formula & symmetry & system & method & remark & result & observed \\
\hline
PdAcGe$_{2}$Si & I4mm, no. 107 & - & r²SCAN & - & room-temperature resistivity 15.7 uOhm cm & - \\
SrAg$_{2}$SiTe$_{4}$ & I222, no. 23 & - & r²SCAN & - & mass density 5.64 g/cm³; cohesion energy 3.23 eV per atom & - \\
rock-salt LaP & Fm-3m & at 8 GPa & r²SCAN & without LO-TO splitting & highest Γ-point phonon frequency 184 1/cm & - \\
NiTl7OF & P-3m1 & - & r²SCAN & - & mass density 10.46 g/cm³; decomposition energy (negative if stable) 185 meV/atom; cohesion energy 2.72 eV per atom; N(E$_{F}$) 0.37 per eV per atom & - \\
VNbCB & P3m1 & - & PBE & - & calculated band gap E$_{g}$ 0.00 eV & - \\
barium samarium niobate & Fm-3m, no. 225 & - & r2SCANh & - & E$_{form}$ -3.35 eV per atom & - \\
zinc-blende ZnSe & - & (001) biaxial strain, ε = +0.75% & PBE & - & average electron effective mass 0.09 m_0 & unstrained ZnSe (zincblende, F-43m): electron mass = 0.14 m_e \\
Mo$_{3}$Se$_{4}$ & R-3, no. 148 & - & r²SCAN & - & volume 22.2 Å³/atom & volume = 21.06 Å³/atom (diffraction) \\
Al$_{2}$InN$_{3}$ & I-4m2, no. 119 & - & PBE0@PBE & - & calculated band gap E$_{g}$ 3.58 eV & - \\
Sr$_{3}$Sc$_{3}$B$_{5}$O$_{15}$ & R3, no. 146 & - & r²SCAN & - & mass density 3.84 g/cm³; decomposition energy (negative if stable) 30 meV/atom; cohesion energy 6.69 eV per atom & - \\
KPtTl3 & Pm-3m & - & PBE & - & E$_{form}$ -0.05 eV per atom & - \\
GeSi3 & R3m & - & PET-OMAD-S (machine-learned potential) & - & volume 20.6 Å³/atom & - \\